germanium(IV) oxide (space group Ima2), ε_[100] = +1%, uniaxial; HSE06; computed energy band gap 5.63 eV [measured: unstrained GeO2 (rutile, P42/mnm): band gap 4.68 eV (10 K, optical absorption)]
CuSSeY (space group P3m1); HSE06; computed energy band gap 2.20 eV
CsRb3H4Se4 (space group P1); PBEsol; computed energy band gap 2.52 eV
Pt5Ti (space group Cmmm); AM05; computed energy band gap 0.00 eV
tetragonal barium dioxide (space group I4/mmm), ε_[001] = -0.75%, uniaxial; r2SCAN; computed energy band gap 2.66 eV
zinc metasilicate (space group Ibam), ε_[001] = -2%, uniaxial; HSE06; computed energy band gap 5.47 eV
AlCs2NaSb2 (space group Ibam); HSE06; computed energy band gap 1.77 eV
Ti3W3Al2 (space group R32), (10-10) surface, 10.2 Å film; r2SCAN; computed energy band gap 0.00 eV